DFT results

r²SCAN+U predicts that cubic spinel CaFe2O4 has a bulk elastic modulus of 157 GPa. When CaFe2O4 (Pnma) is measured, the bulk modulus is 181 GPa (synchrotron powder diffraction in a diamond anvil cell).
r²SCAN+rVV10 gives GaSeSi (No. 166) (at 600 kelvin) a phonon thermal conductivity in the a direction inside one 100 nm grain of 9.6 W/m-K, a lattice thermal conductivity along the b axis within a single 100 nm grain of 9.6 W/m-K and a phonon thermal conductivity in the c direction inside one 100 nm grain of 0.57 W/m-K.